Simulation summary

Crystal & Space group & System & Theory & Remark & Result & measured \\
\hline
strontium vanadium oxide SrV$_{13}$O$_{18}$ & P1, No. 1 & - & r2SCAN+U & - & computed min. direct gap 0.74 eV & - \\
Sb12SiO20 & I23 & - & r2SCANh & - & computed min. direct gap 3.77 eV; computed energy gap including spin-orbit interaction 3.35 eV; density ρ 6.17 g/cm³; decomposition energy (negative if stable) 84 meV per atom & - \\
Rb3LuNb2O8 & P-3m1 & - & HSE & - & computed min. direct gap 6.09 eV & - \\
VPO$_2$F$_6$ & P1, No. 1 & - & HSE & - & computed min. direct gap 5.15 eV & - \\
potassium lithium zirconium chloride KLiZrCl$_6$ & P$\bar{3}$1c, No. 163 & - & HSE & - & computed min. direct gap 5.16 eV; computed energy gap including spin-orbit interaction 5.12 eV & - \\
NaVO(PO4) & P21/c & - & HSE & - & computed min. direct gap 2.98 eV & - \\
potassium copper iron chloride K$_2$CuFeCl$_6$ & Fm$\bar{3}$m, No. 225 & - & HSE & - & computed min. direct gap 1.68 eV & - \\
C$_{14}$H$_{11}$NO & P2$_1$, No. 4 & - & HSE & - & computed min. direct gap 3.67 eV; computed energy gap including spin-orbit interaction 3.64 eV & - \\
CdBeS2 & I-42d & - & HSE & - & computed min. direct gap 3.52 eV; computed energy gap including spin-orbit interaction 3.51 eV & - \\
Ba2HgS5 & Pnma & - & HSE & - & computed min. direct gap 2.67 eV; computed energy gap including spin-orbit interaction 2.66 eV; computed direct band gap with SOC 2.66 eV & - \\
BaPd(IO$_3$)$_4$ & P1, No. 1 & - & revTPSS & - & computed min. direct gap 2.23 eV & band gap 1.97 eV (UV-vis diffuse reflectance) \\
TaRuSb & F-43m & - & GW (G0W0 from r2SCAN) & - & computed min. direct gap 2.14 eV; Z(VBM) 0.76; quasiparticle weight at the conduction band minimum 0.77; computed energy gap including spin-orbit interaction 0.91 eV; computed direct band gap with SOC 2.00 eV & - \\
magnesium cadmium zinc telluride MgCd$_2$ZnTe$_4$ & I$\bar{4}$, No. 82 & - & GW (G0W0 from r2SCAN) & - & computed min. direct gap 2.51 eV; Z(VBM) 0.78; quasiparticle weight at the conduction band minimum 0.80; computed energy gap including spin-orbit interaction 2.25 eV; computed direct band gap with SOC 2.25 eV & - \\
La$_2$SbN & Cmce, No. 64 & - & HSE & - & computed min. direct gap 0.17 eV & - \\
CaCr$_2$(PO$_4$)$_2$ & P$\bar{1}$, No. 2 & - & HSE & - & computed min. direct gap 3.91 eV & - \\
C₁₀H₁₁CdNO₈ & P1̄ & - & HSE & - & computed min. direct gap 3.78 eV; computed energy gap including spin-orbit interaction 3.77 eV & - \\
LiSiB & F$\bar{4}$3m, No. 216 & - & HSE & - & computed min. direct gap 3.13 eV & - \\
CuRe$_2$O$_8$·4H$_2$O & P$\bar{1}$, No. 2 & - & HSE & - & computed min. direct gap 4.80 eV; computed energy gap including spin-orbit interaction 4.75 eV & - \\
Cs$_5$P$_5$Se$_{12}$ & P$\bar{4}$, No. 81 & after r2SCAN+rVV10 structural relaxation & LC-ωPBE & - & computed min. direct gap 6.88 eV & optical gap 2.17 eV (approximate absorption edge) \\
cesium potassium sodium iodide CsKNa$_2$I$_4$ & P2/m, No. 10 & - & HSE & - & computed min. direct gap 4.65 eV; computed energy gap including spin-orbit interaction 4.32 eV; computed direct band gap with SOC 4.32 eV & - \\
C$_{14}$H$_6$N$_4$O$_7$ & P2$_1$, No. 4 & - & HSE & - & computed min. direct gap 2.50 eV; computed energy gap including spin-orbit interaction 2.50 eV & - \\
Na$_3$CmI$_6$ & C2, No. 5 & - & HSE & - & computed min. direct gap 4.23 eV; computed energy gap including spin-orbit interaction 3.59 eV & - \\
sodium americium iodide Na$_3$AmI$_6$ & C2, No. 5 & - & HSE & - & computed min. direct gap 1.87 eV & - \\
YBiO$_2$I$_2$ & P4mm, No. 99 & - & HSE & - & computed min. direct gap 3.12 eV; computed energy gap including spin-orbit interaction 2.11 eV; computed direct band gap with SOC 2.32 eV & - \\
C38H32As2 & C2 & - & r2SCAN+rVV10 & - & computed min. direct gap 3.71 eV & - \\
francium potassium hydride FrK$_3$H$_4$ & I4/mmm, No. 139 & - & HSE & - & computed min. direct gap 3.30 eV; computed energy gap including spin-orbit interaction 3.16 eV; computed direct band gap with SOC 3.16 eV & - \\
AcHF$_4$ & Cmcm, No. 63 & - & HSE & - & computed min. direct gap 9.27 eV; computed energy gap including spin-orbit interaction 9.08 eV; computed direct band gap with SOC 9.08 eV & - \\
CaSiTeO6 & P-31c & - & HSE & - & computed min. direct gap 5.64 eV; computed energy gap including spin-orbit interaction 5.51 eV; computed direct band gap with SOC 5.64 eV & - \\
calcium manganese iron fluoride CaMnFeF$_6$ & P4$_2$nm, No. 102 & - & r2SCAN+U & - & computed min. direct gap 3.11 eV & - \\
terbium titanium tantalum nitride TbTiTaN$_4$ & P2$_1$/c, No. 14 & - & r²SCAN & 4f levels left out & computed min. direct gap 1.10 eV & - \\
zinc technetium fluoride ZnTcF$_6$ & R$\bar{3}$, No. 148 & - & HSE & - & computed min. direct gap 5.09 eV & - \\
RaSrPo$_2$ & R$\bar{3}$m, No. 166 & - & HSE & - & computed min. direct gap 2.21 eV; computed energy gap including spin-orbit interaction 1.39 eV; computed direct band gap with SOC 1.41 eV & - \\